Calculations on Ba2AgGa4Al3 intermetallic [P-4m2, #115] with DFT (r2SCAN) yield a volume of 22.9 A^3/atom.

Calculations on ZnGaAlGeN4 [P21] with DFT (r2SCAN) yield a volume of 11.2 A^3/atom.

With PET-OMat-S (machine-learned potential), we obtain for Sn4S3Te [Cmmm, #65] a volume of 26.9 A^3/atom.

Calculations on LiTcO4 [Cmcm] with DFT (r2SCAN) yield a volume of 12.8 A^3/atom.

With DFT (r2SCAN), we obtain for TiPdIn2 [Cmcm] a volume of 19.6 A^3/atom.

With PET-OMat-S+D3(BJ) (machine-learned potential), we obtain for Ga4Se3S [Cm, #8] (Cm order with 44% unlike pairs) a volume of 23.7 A^3/atom.

With r2SCAN+rVV10, we obtain for Sr4TlSb3O [I4/mcm, #140] a volume of 30.6 A^3/atom.

Calculations on zirconium zinc carbide (Zr2ZnC) [Cmcm, #63] with DFT (r2SCAN) yield a volume of 16.3 A^3/atom.

Calculations on TiNbS [P4/nmm] with rev-vdW-DF2 yield a volume of 16.4 A^3/atom.

Calculations on Pd3Sn4 intermetallic [C2/m, #12] with DFT (PBEsol) yield a volume of 20.2 A^3/atom.

With DFT (r2SCAN), we obtain for EuTl3 intermetallic [Pm-3m, #221] a volume of 28.5 A^3/atom. In the lab, it shows a volume of 26.26 Å³/atom (diffraction).

With r2SCAN+rVV10, we obtain for a chemically disordered alloy of W(S0.889Se0.111)2 [P6_3/mmc, #194] a volume of 18.4 A^3/atom.

With DFT (r2SCAN), we obtain for Re20Zn3Al7 intermetallic [P4/mmm, #123] a volume of 14.2 A^3/atom.

Calculations on Au2Pb5 [R-3m] with WC yield a volume of 28.9 A^3/atom.

Calculations on RuB (ruthenium monoboride) [I4_1md, #109] with DFT (r2SCAN) yield a volume of 10.1 A^3/atom.

With HSEsol, we obtain for mercury beryllium selenide (Hg4BeSe5) [I-4, #82] a volume of 25.4 A^3/atom.

Calculations on Cm6NiAs2 [P-62m] with DFT (r2SCAN) yield a volume of 25.7 A^3/atom.

Calculations on In2Ga2AsP3 [R3m, #160] (at 2 GPa) with hybrid DFT (HSE06) yield a volume of 23.2 A^3/atom.

Calculations on BaLaS2F [P4/nmm, #129] with vdW-DF-cx yield a volume of 25.3 A^3/atom.

With PBEsol+D3(BJ), we obtain for beryllium zinc oxide (BeZn2O3) [Imm2, #44] a volume of 9.8 A^3/atom.

With DFT (r2SCAN), we obtain for Mg2AgAl3 intermetallic [P6_3/mmc, #194] a volume of 18.1 A^3/atom.

With DFT (r2SCAN), we obtain for Ti4NbN4 [I4/m] a volume of 10.7 A^3/atom.

Calculations on elpasolite cesium sodium indium chloride with PBEsol+D3(BJ) yield a volume of 27.6 A^3/atom.

With BLYP, we obtain for Ba3ThSe7 [Imm2] a volume of 34.5 A^3/atom.